Q: What does r²SCAN give for Li2AcReN4 [#31]?
A: The 6d-projected electron count per Ac site in the occupied bands is 1.3, the DOS-weighted average of E − E_VBM over occupied Ac 6d states is -2.68 eV, the 5f-projected electron count per Ac site in the occupied bands is 0.4, the DOS-weighted average of E − E_VBM over occupied Ac 5f states is -2.04 eV, the 5d-projected electron count per Re site in the occupied bands is 4.2 and the DOS-weighted average of E − E_VBM over occupied Re 5d states is -4.19 eV.

Task: estimate the HSE06 result for SrCaBr2 [#166] (under uniaxial strain of -3% in the [1-100] direction) (remark: without LO-TO splitting).
Answer: highest Γ-point phonon frequency 157 cm-1

Task: estimate the r²SCAN result for Co3ZnGa3 [#194].
Answer: total magnetic moment per atom 0.5 μB/atom

Q: What does r²SCAN give for K2AmF7 [#15]?
A: The total magnetic moment per atom is 0.4 μB/atom.

Q: What does HSE06 give for LaZnPO [#129]?
A: The formation energy from the elements is -2.0 eV atom⁻¹.

Task: estimate the r²SCAN shifted to the HSE06 gap + SOC result for Cs2Pa3ReO12 [#166].
Answer: refractive index n (λ → ∞) 2.02, ion-clamped dielectric constant 4.07, n at 589 nm 2.10, long-wavelength birefringence 0.014, refractive-index anisotropy at 589 nm 0.000 and νd 14

Task: estimate the r²SCAN result for Ti3RuO8 [Immm].
Answer: fractional change in magnetic moment per fractional change in volume 0.29 and bulk modulus 241 GPa

Task: estimate the r²SCAN+rVV10 result for Pb5S2I6 [#12].
Answer: ΔE_hull 0.0 meV/atom, atomization energy per atom 3.06 eV atom⁻¹, ρ 6.65 g/cm³ and formation energy per atom including spin-orbit coupling -0.625 eV atom⁻¹
As measured, it has a density of 6.61 g/cm³ (monoclinic).

Task: estimate the HSE06 result for NaLiPaBr6 [P-31c].
Answer: calculated minimum direct band gap 3.35 eV

Q: What does r²SCAN+rVV10 give for LaCu2Sb2O4S2 [#139] (remark: metallic, and in good metals electrons carry most of the heat)?
A: The ratio of bulk to shear moduli (K/G) is 2.01, the longitudinal sound velocity is 4.52 km/s, the speed of sound (transverse waves) is 2.47 km/s, the average sound velocity is 2.76 km/s, the characteristic Debye temperature Θ is 328 K and the minimum lattice thermal conductivity is 0.84 W m-1 K-1.

Task: estimate the HSE06 result for vacancy-assisted diffusion of substitutional beryllium on calcium sites in fluorite-type calcium fluoride [#225] (q=-2).
Answer: migration barrier in all three dimensions 1.65 eV and peak energy of the highest guest-atom jump 0.90 eV

Q: What does r²SCAN+U give for Na3VSi4O11·H2O [#2]?
A: The V/N is 12 Å3/atom.
In experiments on it, the volume is 11.95 Å³/atom (diffraction).

Task: estimate the r²SCAN result for Sn4SSe2Te [#65] (fixed Pb4SSe2Te cell).
Answer: mean distance to the closest neighbouring atom 3.056 Å and average Sn-site bond length (6 nearest neighbors) 3.109 Å

Task: estimate the a hybrid's calculation of manganese's light (HSE06 ΔSCF on r²SCAN+U's structure, scaled to measurement) result for Mg6Se5S [#12].
Answer: photon energy of Mn(II) emission 1.9 eV

Q: What does r²SCAN give for La2Mg3Sn4 [Cmce]?
A: The real part of the dielectric function at 633 nm is -1.5 and the ε2 at 633 nm is 21.

Q: What does HSE06 give for La on Zr's site next to Si on Hf's site in HfZrO4 [Pc] (an ordered alloy) (remark: the host may rearrange around La_Zr–Si_Hf(+1))?
A: The ε(0/1+) − Ev is 0.90 eV and the donor ionization energy (0/1+) is 4.69 eV.